First-principles data

Within r²SCAN+rVV10, Sn3Ge4Si [C2] is found to have a ΔHf of 0.0 eV/atom.
hexagonal Na3Ca3GaP4 [P63mc] was studied in r²SCAN, where its ordinary index of refraction no (E ⊥ c) equals 2.546 and its refractive index nc (E ∥ c) equals 2.673.
tetragonal TiCu2Ge [P4/mmm] was studied in r²SCAN, where its a equals 3.686 Å and its c equals 4.002 Å.
Within HSE06 + SOC, electrons in Lu2TiO5 [C2/c] is found to have a (PF/τ)_max (300 K) of 11 ×10¹⁰ W/(m K² s), a (PF/τ)_max (600 K) of 20 ×10¹⁰ W/(m K² s) and a (PF/τ)_max (900 K) of 24 ×10¹⁰ W/(m K² s).
rhombohedral Bi4Te3(01-15) with a cubic TaC(100) overlayer was studied in r²SCAN+rVV10, where its shortest film–substrate distance equals 2.86 Å and its interface dipole barrier equals -0.59 eV.
tetragonal double perovskite strontium zinc tungstate was studied in GGA-PBEsol (remark: without LO-TO splitting), where its ω_max(Γ) equals 829 cm⁻¹. Experiment gives Sr2ZnWO6 (P21/c) a highest zone-centre phonon of 855 cm⁻¹ (powder, Raman).
rhombohedral PbZnTe2 [R3m] (-2% biaxial strain in the (0001) plane) was studied in HSE06+D3, where its (0001) out-of-plane strain equals 1.767 %.
Within r²SCAN with HSE06 band edges, a C_{As} center in chalcopyrite BeSiAs2 is found to have a (0/-) charge transition level above the VBM of 0.06 eV and a (0/-) charge transition level below the CBM of 1.60 eV.
rhombohedral Ag3CmS3 [R-3] was studied in r²SCAN, where its mean atomic volume equals 22 Å3/atom.
C6Al2Cl10N2S4 [P-1] (at 3 GPa) was studied in HSE06+D3, where its a equals 6.580 Å, its unit-cell edge length b equals 6.935 Å, its c equals 11.22 Å, its crystal density equals 2.300 g/cm^3, its mean nearest-neighbor separation equals 1.749 Å and its minimum first-shell distance around Cl equals 1.676 Å. Experiment gives C6Al2Cl10N2S4 (P-1) a = 7.202, b = 7.229, c = 11.284 Å (293 K, X-ray diffraction, on the paper's own axes).
Within DFT-LDA, rhombohedral Cs4BeAs2 [R-3m] is found to have a ΔHf of -0.4 eV/atom.
Electron transport in hexagonal potassium arsenide [P63/mmc] was studied in HSE06 + SOC, where its (PF/τ)_max (300 K) equals 1.6 ×10¹⁰ W/(m K² s), its (PF/τ)_max (600 K) equals 4.3 ×10¹⁰ W/(m K² s) and its (PF/τ)_max (900 K) equals 8.0 ×10¹⁰ W/(m K² s).
Within r²SCAN, hexagonal Zr5Pb3Se [P63/mcm] is found to have a max. phonon frequency of 267 cm⁻¹, a DOS-weighted average phonon frequency ωav of 135 cm⁻¹, a Debye temperature from the mean phonon frequency of 258 K, a max. phononic bandgap width of 0 cm⁻¹, a zero-point energy of 25.0 meV per atom and a heat capacity per unit mass at constant volume and 298 K of 0.187 J g⁻¹ K⁻¹.
Within r²SCAN, tetragonal PtSn2O6 [P42/mnm] is found to have a shear modulus G of 95 GPa and a Young's modulus of 250 GPa.
Within r²SCAN, Sc3AlN [Pm-3m] is found to have a K0 of 116 GPa.
monoclinic Sb2AsTe2 [C2/m] was studied in rev-vdW-DF2, where its electronic density of states near the Fermi level (within about 0.4 eV) equals 0.297 states/eV per atom.